DFT results

GaVF6 (P-1, #2) by HSE06 hybrid DFT => maximum spin magnetic moment on a single atom 1.870 Bohr magnetons
U2N3I3 (Pm, #6) by HSE06 hybrid DFT => maximum spin magnetic moment on a single atom 0.544 Bohr magnetons
CrSiTe3 (R-3) by r²SCAN+rVV10 => maximum spin magnetic moment on a single atom 3.326 Bohr magnetons [lab value: ordered moment 2.8 μB (rhombohedral van der Waals layered, single crystal, for Cr, 2 K, isothermal magnetization)]
FeFrF6 (R-3m, #166) by r2SCAN meta-GGA => maximum spin magnetic moment on a single atom 2.412 Bohr magnetons
alpha-NiMoO4 (C2/m) by WC => maximum spin magnetic moment on a single atom 1.515 Bohr magnetons [lab value: ordered moment 1.62 μB (for Ni, 1.5 K, neutron powder diffraction)]
tetragonal perovskite potassium manganese fluoride (I4/mcm, #140) by TASK (remark: not the ground state) => maximum spin magnetic moment on a single atom 4.623 Bohr magnetons [lab value: KMnF3 (Pnma): ordered moment 4.8 μB (for Mn, give or take 0.2, at 10 K, by neutron diffraction, on a powder)]
MoPO5 (C2/c, #15), at p = 8 GPa by DFT (PBEsol) => maximum spin magnetic moment on a single atom 0.792 Bohr magnetons
H2Mn2O3 (P-3m1, #164) by HSE06 hybrid DFT (remark: not the ground state) => maximum spin magnetic moment on a single atom 4.594 Bohr magnetons
CoTi (Pm-3m, #221), -3.6% [111] uniaxial strain by r2SCAN meta-GGA (remark: doubtful) => maximum spin magnetic moment on a single atom 1.364 Bohr magnetons
AlCuF6 (R-3, #148) by MS-PBEl => maximum spin magnetic moment on a single atom 1.208 Bohr magnetons
RuHCl6 (C2/m), at 2 GPa by SCAN => maximum spin magnetic moment on a single atom 1.751 Bohr magnetons
ReTiSeTe3 (P3m1, #156) by DFT (PBEsol) (remark: doubtful) => maximum spin magnetic moment on a single atom 0.057 Bohr magnetons
Co7Cr (P4/mmm, #123) by r2SCAN meta-GGA (remark: doubtful) => maximum spin magnetic moment on a single atom 2.569 Bohr magnetons
CrAg2O3 (Pnna, #52) by r2SCAN meta-GGA => maximum spin magnetic moment on a single atom 2.710 Bohr magnetons
MnS (Cmc21) by B3PW91 => maximum spin magnetic moment on a single atom 4.279 Bohr magnetons [lab value: MnS (α, Fm-3m): ordered moment 5 μB (for Mn, 4.2 K)]
InNbO4 (P2/c), Ag substituting for In, 25% Ag by DFT (PBEsol) => maximum spin magnetic moment on a single atom 0.718 Bohr magnetons